Calculated properties

DFT (LDA) gives a free-standing 2D crystal of WS2 a calculated smallest direct gap of 2.005 eV.
r²SCAN+U+rVV10 gives monoclinic CrFeBr4 (Pc, No. 7) a largest atomic moment of 3.61 μB, a magnetisation of 0.00 T and a lead of parallel spins over the best other order of -8 meV per magnetic atom.
r²SCAN+rVV10 predicts that triclinic TaSeS3 (P-1, No. 2) has an energy of formation of -0.66 eV/atom.
DFT-PBEsol predicts that trigonal Be2CaP2 (P-3m1, No. 164) has a calculated smallest direct gap of 1.335 eV.
r²SCAN+rVV10 predicts that orthorhombic MoCs2I6 (Amm2, No. 38) has a density of 4.88 g/cm³, an energy above competing phases of 24 meV/atom and a cohesive energy of 2.79 eV/atom.
DFT-r2SCAN gives rhombohedral EuO2H (R-3m, No. 166) (remark: the magnetic order is undecided) a lead of parallel spins over the best other order of 0.1 meV per magnetic atom.
DFT-r2SCAN gives hexagonal Ag4PdSr (P-6m2, No. 187) a net moment of 0.00 μB/atom.
r²SCAN+rVV10 predicts that cubic TlLiTe (F-43m, No. 216) has a calculated band gap of 1.09 eV.
DFT-r2SCAN gives monoclinic LaCs3F6 (C2/m, No. 12) a volume of 25.6 Å³/atom.
rVV10 predicts that tetragonal Mo2ZrHfN4 (P4/mmm, No. 123) (in the unit cell of HfZrTi2N4) has a density of states within about 0.2 eV of the Fermi level of 0.635 states/eV per atom.
DFT-r2SCAN gives orthorhombic CoLi2S2 (Fdd2, No. 43) a density of 2.67 g/cm³ and a cohesive energy of 3.80 eV/atom.
DFT-r2SCAN predicts that orthorhombic Bi2CsF7 (Cmm2, No. 35) has a highest vibration at Γ, without the longitudinal shift of 437 cm⁻¹, a strongest Raman line between 120 and 400 cm⁻¹ of 290 cm⁻¹, a scattering efficiency of the strongest Raman line between 120 and 400 cm⁻¹ of 55.1 10⁻⁹ per cm and steradian, a scattering efficiency of all the Raman lines between 120 and 400 cm⁻¹, longitudinal ones aside of 198.7 10⁻⁹ per cm and steradian and a share of the strongest Raman line between 120 and 400 cm⁻¹ in the spectrum's area of 20 %.
PBE+D3(BJ) gives beta-Sn (I41/amd) (at 4.5 GPa) a volume of 25.8 Å³/atom. Experiment gives Sn (I41/amd) at ambient pressure a volume of 27.06 Å³/atom (298 K, diffraction).
DFT-r2SCAN predicts that rhombohedral BaCd2P2O8 (R-3, No. 148) has a density of 5.36 g/cm³, an energy above competing phases of 8 meV/atom and a cohesive energy of 4.99 eV/atom.
DFT-r2SCAN predicts that monoclinic BeNaAsO4 (Pc, No. 7) has a density of 3.35 g/cm³, an energy above competing phases of 8 meV/atom and a cohesive energy of 4.81 eV/atom.
DFT-r2SCAN predicts that orthorhombic ReO2 has a net moment of 0.00 μB/atom.
DFT-HSE06 gives InAl(BO3)2 (R-3) a volume of 9.1 Å³/atom.
DFT-HSE06 gives tetragonal PtCs2Cl4F (P4/mmm, No. 123) a calculated least direct gap of 1.78 eV.
r²SCAN+rVV10 gives LiCrSe2 (P-3m1) (remark: the magnetic order is undecided) a net moment of 0.75 μB/atom.
DFT-HSE06 gives tetragonal TiSi3Se4S4 (P-4, No. 81) a calculated band gap of 2.02 eV.
Boltzmann equation in r²SCAN gives monoclinic BaS2 (C2/c, No. 15) (temperature: 300) a mean lattice thermal conductivity at 300 K by the Boltzmann equation in r2SCAN of 2.99 W/(m K), a lattice thermal conductivity in r2SCAN at 300 K in the worst direction of 2.64 W/(m K), a ratio of the lattice thermal conductivity in r2SCAN at 300 K in the best direction to that in the worst of 1.2, a mean width of the phonons, as a share of their frequency, in r2SCAN at 300 K of 2.3 % and a share of the lattice thermal conductivity that is tunnelling between modes at 300 K by the Boltzmann equation in r2SCAN of 3 %.
DFT-r2SCAN gives rhombohedral Co3La2Te (R-3m, No. 166) an energy of formation of -0.55 eV/atom.
DFT-PBEsol gives hexagonal Ag2O (P-3m1, No. 164) a density of states within about 0.2 eV of the Fermi level of 0.633 states/eV per atom, a mean Fermi velocity of 3.868 10⁵ m/s, a Drude plasma energy (mean over directions) of 4.848 eV, a Drude plasma energy (in the basal plane) of 4.812 eV, a Drude plasma energy (along c) of 4.919 eV and a resistivity times mean free path, ρλ (mean over directions) of 10.12 10⁻¹⁶ Ω m².
DFT-PBEsol gives trigonal GaCaSiH (P3m1, No. 156) (remark: doubtful: the gap is so narrow that the bands may be crossed or inverted) a calculated band gap of 0.05 eV.